DFT results

Q: What does GW (G₀W₀@HSE06) give for Cs$_{6}$OTe$_{2}$ (No. 225)?
A: The theoretical direct gap E$_{g}$,dir is 3.136 eV.

Q: What does DD-PBE0 give for C6F6 (P21/c)?
A: The theoretical direct gap E$_{g}$,dir is 7.009 eV.

Q: What does evGW0@r²SCAN give for In$_{3}$Al$_{2}$P$_{3}$Sb$_{2}$ (No. 44) (-1% [100] uniaxial strain)?
A: The theoretical direct gap E$_{g}$,dir is 1.230 eV.

Task: estimate the HSE result for Y$_{3}$CuSe$_{6}$ (No. 2) (+1% [001] uniaxial strain) (remark: doubtful).
Answer: theoretical direct gap E$_{g}$,dir 0.527 eV

Task: estimate the B1WC result for CH$_{3}$F$_{2}$NOS (No. 2) (external pressure of 0.5 GPa).
Answer: theoretical direct gap E$_{g}$,dir 6.985 eV

Q: What does MGGAC give for Si$_{3}$Ge$_{7}$ (No. 119)?
A: The theoretical direct gap E$_{g}$,dir is 1.012 eV.

Task: estimate the r²SCANh result for BaBe$_{2}$As$_{2}$ (No. 139).
Answer: theoretical direct gap E$_{g}$,dir 0.982 eV

Task: estimate the B3LYP+SOC result for MgCd$_{2}$HgS$_{4}$ (No. 121) ((001) biaxial strain, ε = +0.5%).
Answer: theoretical direct gap E$_{g}$,dir 2.407 eV

Task: estimate the DD-RSH-CAM result for Ba$_{2}$OS (No. 166).
Answer: theoretical direct gap E$_{g}$,dir 3.910 eV

Q: What does vdW-DF3-opt2 give for WMoS$_{4}$ (No. 187) ((0001) biaxial strain, ε = +1.5%)?
A: The theoretical direct gap E$_{g}$,dir is 1.357 eV.
In the lab, unstrained Mo0.5W0.5S2 (alloy, 2H, P63/mmc) shows a smallest direct gap of 1.94 eV (80 K, reflectance spectroscopy).

Q: What does DD-r²SCANH give for carbon disulphide (CS$_{2}$) (No. 60)?
A: The theoretical direct gap E$_{g}$,dir is 5.721 eV.

Q: What does GGA-PBEsol give for Ca$_{5}$TeSe$_{4}$ (No. 71) (external pressure of 1.5 GPa)?
A: The theoretical direct gap E$_{g}$,dir is 1.715 eV.